Simulation summary

When trigonal IrRb₂N₂ (P-3m1) is calculated with r²SCAN, the density is 5.20 g/cm³, the cohesive energy is 3.74 eV/atom and the states at Fermi level is 0.19 per eV per atom.
In experiments on Sr2PdO3 (Immm), a = 3.531 Å (295 K, powder X-ray diffraction, on the paper's own axes) and the density is 6.06 g/cm³ (X-ray density, X-ray powder diffraction). When Sr2PdO3 (Immm) is calculated with r²SCAN, the lattice constant a is 3.540 Å, the lattice constant b is 4.005 Å, the lattice constant c is 12.82 Å, the density is 6.022 g/cm³ and the mean distance to the nearest neighbour is 2.176 Å.
We ran r²SCAN on cubic VNa₃Se₄ (I-43m) and found that its hole mass (harmonic mean over directions) is 0.597 m_e.
We ran r²SCAN on rhombohedral Al₃La₂I₁₂Cl₃ (R32) and found that its net magnetic moment is 0.00 μB/atom.
We ran r²SCAN+U on orthorhombic MnFeO₄H₂ (Fdd2) and found that its density is 4.40 g/cm³.
We ran r²SCAN on monoclinic BiOHF₂ (Cc) and found that its net magnetic moment is 0.00 μB/atom.
When tetragonal GaPd₅Sb (P4/mmm) is calculated with a learned potential, harmonic, on a structure that the potential relaxed and DFT didn't, the lowest optical phonon at Γ (negative if imaginary) by a learned potential is 93 cm⁻¹, the highest phonon at Γ without the LO shift by a learned potential is 238 cm⁻¹, the lowest phonon among the waves that double the cell (negative if imaginary) by a learned potential is -36 cm⁻¹, the most imaginary phonon (negative, or 0 if there is none) by a learned potential is -36 cm⁻¹ and the top of the phonon spectrum by a learned potential is 274 cm⁻¹.
When RbNb(PO4)2 (R-3) is calculated with r²SCAN, the net magnetic moment is 0.00 μB/atom.